Cs2TaOI4Br (space group I4mm) | HSE06 | calculated E_gap 2.11 eV
monoclinic V2ZrS4 (space group Cm) | r2SCAN (remark: doubtful: the gap is so narrow that the bands may be crossed or inverted) | calculated E_gap 0.10 eV
monoclinic Bi2Sb3 (space group Cm) | HSE06 | calculated E_gap 0.00 eV
Pa2MgSb2N2 (space group C2/m) | r2SCAN | calculated E_gap 0.22 eV
tetragonal SnGa4Sb2Se (space group I-42m) | HSE06 | calculated E_gap 0.67 eV
Sr2ScSb2 (space group Ibam) | r²SCAN+rVV10 | calculated E_gap 0.10 eV
monoclinic C7H3ClN4 (space group P2_1/c) | r²SCAN+rVV10 | calculated E_gap 2.06 eV
trigonal Ga2Zn2MgSr (space group P-3m1) | PBEsol | calculated E_gap 0.00 eV
tetragonal GaCoGe (space group P4/nmm) | r2SCAN | calculated E_gap 0.00 eV
Cd5Te4Se (space group R3m) | G0W0 with spin-orbit coupling | calculated E_gap 1.19 eV [lab value: Cd5Te4Se (alloy, F-43m): band gap = 1.43 eV (photoluminescence)]
orthorhombic magnesium borohydride (Mg(BH4)2) (space group F222) | HSE06 | calculated E_gap 7.73 eV
orthorhombic Fe2Sr3O5 (space group Immm) | HSE06 | calculated E_gap 2.04 eV
rhombohedral Zn2Cd5S6Se (space group R3m) | HSE06 | calculated E_gap 2.17 eV
GePb4C4Sn (space group I-4) | TASK | calculated E_gap 0.00 eV
Pd12PtBi3 (space group P4/mmm) | r2SCAN | calculated E_gap 0.00 eV
triclinic PdS6Br2 (space group P-1) | HSE06 | calculated E_gap 2.04 eV
SrLaPt2Sb2 (space group P-3m1) | HSE06 | calculated E_gap 0.00 eV
cubic double perovskite TaCrSr2O6 | GW (G0W0@r²SCAN) | calculated E_gap 3.38 eV
monoclinic TiTaSi4 (space group P2/c), +1.5% biaxial strain in the (100) plane | PBEsol | calculated E_gap 0.00 eV
reidite-type hafnium silicate | HSE06 | calculated E_gap 6.73 eV [lab value: HfSiO4 (amorphous): band gap = 6.0 eV]
triclinic ordered InAl0.5Ga0.5Se3 (space group P1) | r2SCAN | calculated E_gap 1.45 eV
cubic RhMgKH6 (space group F-43m) | r2SCAN | calculated E_gap 3.41 eV
tetragonal AlAuTi (space group I4mm) | r²SCAN-L | calculated E_gap 0.00 eV
CaZn2F6 (space group C2/m) | HSE06 | calculated E_gap 6.89 eV
monoclinic Pb2BaCs2Se4 (space group C2/m) | HSE06 | calculated E_gap 1.64 eV
defect chalcopyrite mercury gallium selenide | G0W0 with spin-orbit coupling | calculated E_gap 1.96 eV [lab value: band gap = 1.95 eV (single crystal, photoelectric measurements)]
cubic InAuZr (space group F-43m) | HSE06 | calculated E_gap 0.68 eV
trigonal Ga2InLiF8 (space group P-3) | HSE06 | calculated E_gap 4.77 eV
hexagonal ordered Hf2Ge0.5Si0.5C (space group P-6m2) | HSE06 | calculated E_gap 0.00 eV
orthorhombic distrontium silicide | evGW0 | calculated E_gap 0.99 eV
Sr6HfO8 (space group Fm-3m) | HSE06 | calculated E_gap 5.12 eV
La3Cu8Ga3 (space group C2/m) | r2SCAN | calculated E_gap 0.00 eV